Calculated properties

DFT-HSE06 predicts that intermetallic NiPt3 (P4/mmm) has a calculated band gap of 0.00 eV. DFT-HSE06 gives Na3VS4 (P-421c) a calculated band gap of 2.47 eV. When it is measured, the optical gap is 2.1 eV (roughly, at an unstated temperature, by diffuse reflectance, on a powder).